r2SCAN meta-GGA predicts that monoclinic ZrTaPt4 [C2/m, no. 12] has a shear modulus G of 80.6 GPa, a Young's modulus of elasticity of 216 GPa, a Poisson ratio (ν) of 0.34, a mass per unit volume of 17.3 g/cm3, an incompressibility K of 227 GPa and a universal anisotropy of 1.0.

r2SCAN+rVV10 gives Zn5Se4S [R3m] a mass per unit volume of 5.14 g/cm3, an energy relative to competing phases of 8 meV per atom and an atomization energy per atom of 3.08 eV/atom.

r2SCAN shifted to the HSE06 gap gives Mg2HfSnN4 [P2/m] a photon energy at which the direct absorption coefficient reaches 1 μm⁻¹ of 2.94 eV, a calculated energy difference ΔE (absorption onset minus band gap) of 0.13 eV, a photon energy at which the direct absorption coefficient reaches 10 μm⁻¹ of 3.64 eV, a direct absorption coefficient at 589 nm of 0.00 per μm and a photovoltaic efficiency limit of a 0.5 μm film from direct optical transitions of 5.0 %.

r2SCAN and PBEsol+U gives MnGa2Se4 [I-42m] a maximum thickness-shear electromechanical coupling coefficient k² of 0.2 %, a largest effective e_31 of a substrate-clamped film of 0.07 C m⁻² and a maximum piezoelectric energy-harvesting figure of merit (FOM) of 0.1 GPa.

HSE12 predicts that orthorhombic CaNi2AlGa [F222, no. 22] has a calculated E_g of 0.00 eV.

r2SCAN+rVV10 predicts that the rutile RuO2 (100)/hexagonal MoS2 (0001) interface has a d_min (film–substrate) of 2.87 Å and an interfacial dipole of 0.27 eV.

r2SCAN+rVV10 with HSE06 band edges gives trigonal Te (10-10) covered by hexagonal C (0001) (remark: this method failed a lab check: a barrier's change between two metals on one substrate) an electron injection barrier of 0.31 eV and a hole injection barrier of 0.10 eV.

r2SCAN meta-GGA gives hexagonal Sr3V2O3S4 [P63, no. 173] a band-gap shift per unit pressure of -12.8 meV/GPa, a calculated band gap volume deformation potential of 0.69 eV, a calculated hydrostatic deformation potential of the lowest direct gap (dE/d ln V) of 0.81 eV, a logarithmic derivative of the magnetic moment with respect to volume of 0.13 and an incompressibility K of 53.9 GPa.

HSE06 hybrid DFT gives triclinic Sr3Ge2B6O16 [P-1, no. 2] a calculated lowest direct bandgap of 6.73 eV and a calculated band gap with SOC of 6.61 eV.

HSE06 hybrid DFT gives rhombohedral MnSnF6 [R-3, no. 148] (temperature: 300) a fractional four-phonon scattering rate Γ_4/Γ_tot of heat-carrying phonons at 300 K from the HSE06 Boltzmann transport equation (BTE) of 39.0 % and a Λ_50 at 300 K (phonon BTE, HSE06) of 2.6 nm.

HSE06+SOC gives holes in rock-salt CsF [Fm-3m] a peak thermoelectric power factor per relaxation time at 300 K of 38 ×10¹⁰ W/(m K² s), a peak thermoelectric power factor per relaxation time at 600 K of 74 ×10¹⁰ W/(m K² s) and a peak thermoelectric power factor per relaxation time at 900 K of 99 ×10¹⁰ W/(m K² s).

r2SCAN+rVV10 with HSE06 band edges predicts that orthorhombic La3TaO7 (001) covered by orthorhombic NbB (001), fit 2 (remark: this method failed a lab check: a barrier's change between two metals on one substrate) has an electron injection barrier of 1.39 eV and a hole injection barrier of 3.54 eV.

N12-SX gives AlB2-type ZrB2 [P6/mmm] a DOS near E_F (about ±0.2 eV) of 0.085 states/eV per atom.

WC gives cubic cobalt (Co) [Fm-3m, no. 225] (-3% uniaxial strain along [001], other dimensions held) a DOS near E_F (about ±0.2 eV) of 1.130 states/eV per atom, a Fermi-surface average of v_F of 3.772 10⁵ m/s, a spin polarization ratio near the Fermi energy of -70.69 % and a highest spin magnetic moment among all atomic sites of 1.630 μB. Measurements on Co (cubic close-packed (fcc), nanocrystalline, Fm-3m) find an ordered moment of 1.8 μB (film, 21.6 nm, for Co, 300 K, SQUID magnetometry).

r2SCAN meta-GGA gives tetragonal ordered Cd0.5Zn0.5O [P-4m2, no. 115] an electron Fröhlich coupling constant of 0.347, an electron polaron binding energy of 20 meV, a hole Fröhlich parameter α_h of 1.11, a polaronic binding energy of a hole of 66 meV and an effective LO phonon energy ħω_LO of 58 meV.

r2SCAN meta-GGA gives tetragonal VCrRh [P4/nmm, no. 129] a plasma energy ħω_p of 3.59 eV, a r.m.s. Fermi speed of 3.25 ×10⁵ m/s, a product of electrical resistivity ρ and carrier mean free path λ of 14.4 ×10⁻¹⁶ Ω m², a minimum plasma frequency of 1.37 eV, a largest intraband plasma frequency of 4.28 eV and a ρλ product along the best axis of 10.0 ×10⁻¹⁶ Ω m².

HSE06+D3(BJ) predicts that triclinic C12H14N4O6Hg [P-1, no. 2] (on the lattice of C12H14N4O6Zn) has a calculated E_g of 3.64 eV.

HSE06 hybrid DFT predicts that a B–O defect pair (B(Si)–O(i)) in beta-silicon nitride (remark: B_Si–O_i(+1) can rearrange into a lower defect; B_Si–O_i can rearrange into a lower defect) has an association energy (positive if bound) for B(Si)[0] + O(i)[+] ⇌ (B(Si)-O(i))[+] of 1.43 eV.

r2SCAN meta-GGA predicts that tetragonal La2MgZn3Ge4 [P-4m2, no. 115] has a shear modulus G of 32.5 GPa, a Young's modulus of elasticity of 84.7 GPa, a Poisson ratio (ν) of 0.30, a mass per unit volume of 6.37 g/cm3, an incompressibility K of 71.0 GPa and a universal anisotropy of 0.30.

r2SCAN meta-GGA gives TaPd6Ag [P4/mmm] an interband imaginary permittivity ε″ at 0.5 eV of 24, an interband imaginary permittivity ε″ at 0.75 eV of 15, an interband imaginary permittivity ε″ at 1 eV of 17, an interband imaginary permittivity ε″ at 1.25 eV of 21, an interband imaginary permittivity ε″ at 1.5 eV of 29 and an interband imaginary permittivity ε″ at 2 eV of 48.

r2SCAN with HSE06 band edges predicts that a C-for-N substitution in monoclinic Mg2TaN3 [C2/m, no. 12] (site 4i at 0.23 0 0.74, in the growth that favours it most) (remark: further charges may be stable) has a defect formation energy with E_F halfway between the VBM and CBM of 1.54 eV.

r2SCAN with HSE06 band edges gives a La-for-Sr substitution in orthorhombic Sr4RhTaO8 [Cmmm, no. 65] (site 4i at 0 0.35 0, in the growth that favours it most) a defect formation energy at the valence band maximum (q = +1) of -1.08 eV, a defect formation energy at the valence band maximum (q = 0) of 1.89 eV and a defect formation energy at the valence band maximum (q = -1) of 4.90 eV.

r2SCAN+rVV10 gives hexagonal ordered Ba0.25Ca0.75Se [P63/mmc, no. 194] (at 600 K) a κ_L along a of 2.5 W/(m·K), a κ_lat (b axis) of 2.5 W/(m·K) and a lattice part of the thermal conductivity along c of 2.1 W/(m·K).

r2SCAN meta-GGA gives tetragonal Hf2ZrRh3 [P4/mmm, no. 123] a Hf 5d PDOS per atom integrated over occupied states of 2.9, a centre of gravity of the occupied Hf 5d states with respect to the Fermi energy of -3.43 eV, a Zr 4d PDOS per atom integrated over occupied states of 2.9, a centre of gravity of the occupied Zr 4d states with respect to the Fermi energy of -2.26 eV, a Rh 4d PDOS per atom integrated over occupied states of 8.3 and a centre of gravity of the occupied Rh 4d states with respect to the Fermi energy of -3.33 eV.